DFT results

* CdBeSSe in P3m1: DFT-PBEsol V/N 20.6 Å³ per atom
* Ti2InN in R-3m: hybrid DFT (HSE06) V/N 14.1 Å³ per atom
* NbNi5 in F-43m, under 1.5 GPa pressure: DFT (r2SCAN) V/N 11.5 Å³ per atom
* CaAuAl2 in Cmcm: DFT (r2SCAN) V/N 20.1 Å³ per atom
* LaTe2 in Pma2: r²SCAN+rVV10 V/N 32.0 Å³ per atom [experimental value: LaTe2 (P4/nmm): volume 31.74 Å³/atom (diffraction)]
* Li2RhH4 in I4/mmm: DFT (r2SCAN) V/N 8.4 Å³ per atom
* ScCoRuSi in F-43m: DFT (r2SCAN) V/N 13.1 Å³ per atom
* La5AgTe4 in Immm: DFT (r2SCAN) V/N 33.8 Å³ per atom
* Ca2TaNbO4F2 in Pma2: DFT (r2SCAN) V/N 12.7 Å³ per atom
* Pd5Ga2Ge in Pbam: DFT (r2SCAN) V/N 14.8 Å³ per atom
* TiNbSn in P63/mmc: DFT (r2SCAN) V/N 18.4 Å³ per atom
* ordered PbZnSe0.5Te1.5 in P-4m2, under 1.5 GPa pressure: MACE-MPA-0 (machine-learned potential) V/N 34.5 Å³ per atom
* Rb2Tl3PuO6 in C2/m: r²SCAN+U V/N 20.4 Å³ per atom
* AgScInAl in Pmmm, -1.5% axial strain in the [010] direction: DFT-PBEsol V/N 18.8 Å³ per atom
* PdPt5 in C2/m: DFT (r2SCAN) V/N 15.2 Å³ per atom
* BSiAsN4 in R3: TM V/N 13.0 Å³ per atom
* Ta4RhAu3 in I4/mmm: hybrid DFT (HSE06) V/N 16.7 Å³ per atom
* C14H10Br2 in P21/c, at 0.5 GPa: HSE06+D3 V/N 11.1 Å³ per atom [experimental value: C14H10Br2 (P21/c) at ambient pressure: volume 11.83 Å³/atom (293 K, diffraction)]
* Nb6MnIn in Pm-3: hybrid DFT (HSE06) V/N 17.2 Å³ per atom
* Hf2Zr4CoSn2 in Amm2: HISS V/N 20.9 Å³ per atom
* YIr3Sn2 in Pmmn: DFT (r2SCAN) V/N 20.1 Å³ per atom
* Ca3PbH2 in Cmcm: DFT (r2SCAN) V/N 22.3 Å³ per atom [experimental value: volume 22.45 Å³/atom (296 K, diffraction)]
* Sr(NO3)2 in Pa-3: r²SCAN+D4 V/N 12.8 Å³ per atom [experimental value: volume 13.29 Å³/atom (173 K, diffraction)]
* Cd2Hg2SeS3 in C2: hybrid DFT (HSE06) V/N 26.6 Å³ per atom
* C14H10Br4FeS9 in P-1, at 2 GPa: PET-OMat-S+D3(BJ) (machine-learned potential) V/N 13.9 Å³ per atom [experimental value: C14H10Br4FeS9 (P-1) at ambient pressure: volume 16.32 Å³/atom (296 K, diffraction)]
* SrCrF6 in R-3m: DFT-PBEsol V/N 12.4 Å³ per atom [experimental value: volume 12.52 Å³/atom (diffraction)]
* ZrNiIrZn in I-4m2: DFT (r2SCAN) V/N 14.9 Å³ per atom
* CsBiGeS4 in P21/c: DFT-PBE V/N 30.8 Å³ per atom [experimental value: volume 28.72 Å³/atom (153 K, diffraction)]
* GdCr0.25V0.75O3 in Pnma, configurationally random alloy: r²SCAN+U V/N 11.4 Å³ per atom
* Ba5Bi2OTe in P4/mmm: r²SCAN+rVV10 V/N 38.8 Å³ per atom
* ordered TbGe0.5Si0.5 in Amm2: DFT (r2SCAN) V/N 22.3 Å³ per atom
* Mn2Co3Zn in P-3m1: SOGGA V/N 10.9 Å³ per atom